First-principles data

Task: estimate the r2SCAN result for Y2Cu3AgAl4 (space group P-4m2) (remark: metallic, and in good metals electrons carry most of the heat).
Answer: bulk modulus divided by modulus of rigidity 2.23, speed of sound (longitudinal) 5.36 km s⁻¹, shear-wave speed c_s 2.84 km s⁻¹, Debye-averaged speed of sound 3.17 km s⁻¹, characteristic Debye temperature Θ 362 K and κ_L,min 0.90 W m⁻¹ K⁻¹

Q: What does r2SCAN give for Ti6AuZn (space group Pm-3)?
A: The bulk modulus B_0 is 129 GPa.

Q: What does r2SCAN+rVV10 give for W3MoS8 (space group P-6m2) (at 300 K)?
A: The median speed of the phonons responsible for heat conduction along the easiest heat-flow direction is 2.6 km s⁻¹ and the κ-weighted median phonon lifetime for transport along the most conductive direction is 73 ps.

Task: estimate the r2SCAN+rVV10 result for amorphous germanium-antimony-selenium (5 at.% Ge, 32 at.% Sb and 63 at.% Se) (remark: a learned potential made the glass; its conductivities tend to be high).
Answer: amorphous limit of thermal conductivity (Cahill–Pohl) at room temperature 0.27 W m⁻¹ K⁻¹, Cahill-Pohl minimum thermal conductivity at high temperature 0.27 W m⁻¹ K⁻¹, longitudinal sound velocity 2.30 km s⁻¹ and transverse sound velocity 1.23 km s⁻¹

Task: estimate the r2SCAN result for Ca3Ag4Sn7 (space group C2/m).
Answer: Ca 3d partial density of states at the Fermi level per eV per Ca atom 0.25, Ag 4d partial density of states at the Fermi level per eV per Ag atom 0.057, Sn 5s partial density of states at the Fermi level per eV per Sn atom 0.066 and Sn 5p partial density of states at the Fermi level per eV per Sn atom 0.38

Task: estimate the PBEsol result for WCo5 (space group Cmmm) ((001) in-plane biaxial strain of +2.4%).
Answer: longest Co bond length in the first coordination shell 2.577 angstrom and out-of-plane strain normal to (001) -2.610 %

Q: What does r2SCAN give for Ni2CuGe4 (space group R-3m)?
A: The volume-specific absorption cross-section σ_abs/V of a small sphere in H₂O (400–700 nm) is 14 μm²/μm³ and the volume-specific absorption cross-section σ_abs/V of a small sphere in H₂O (700–1350 nm) is 4.2 μm²/μm³.

Task: estimate the r2SCAN result for Tl2CeU3O12 (space group R-3m).
Answer: n-type DOS effective mass 32 m_0, N_C (300 K) 4.5e+21 per cm³, E_CB2 − E_CB1 0.15 eV, hole effective mass 3.4 m_0, valence band DOS mass 8.2 m_0 and VB effective density of states at room temperature 5.9e+20 per cm³

Q: What does r2SCAN give for YPd4Zn3 (space group R-3m)?
A: The ε_2^inter(3 eV) is 8.8 and the ε_2^inter(5 eV) is 5.5.

Q: What does PBEsol give for a (100) film of Ca2Ir2In (~10 Å thick, indexed on the ordered crystal's axes)?
A: The electron work function is 3.1 eV.

Task: estimate the r2SCAN+rVV10 with HSE06 band edges result for N on O's site in β-PbO (space group Pbcm).
Answer: free-to-bound emission linewidth at room temperature (electron capture in charge state 0) 0.38 eV

Task: estimate the HSE06 result for AuSb3Se3 (space group P21/m).
Answer: computed band gap 0.0 eV

Q: What does LDA+SOC give for CaCd2P2 (space group P-3m1)?
A: The computed widest gap in the density of states around E_F is 0.640 eV and the computed energy of the lowest unoccupied state relative to the highest occupied state is 0.640 eV.
Experiment gives it a band gap of 1.58 eV (powder, photoluminescence).

Task: estimate the r2SCAN+rVV10 with HSE06 band edges result for a Se_i center in wurtzite MgSe (space group P6_3mc) (in the growth limit that most favours this defect).
Answer: defect formation energy at mid-gap 1.51 eV

Q: What does r2SCAN give for a (10-10) slab of YZrRe3Os (space group P6_3mc)?
A: The E_surf is 2.5 J/m^2.

Q: What does r2SCAN+rVV10 with HSE06 band edges give for an O_P center in InP?
A: The no-phonon line energy for hole trapping by the defect in charge state 0 is 0.99 eV, the Franck–Condon shift for hole capture at charge 0 is 0.18 eV, the mean phonon energy E_ph for capture of a hole by the 0 charge state is 25 meV, the Huang–Rhys factor (lower bound) for hole capture in the 0 charge state is 7.2, the classical barrier ΔE_b for non-radiative hole capture in the 0 charge state is 0.90 eV and the peak photon energy emitted if hole capture by the 0 charge state is radiative is 0.81 eV.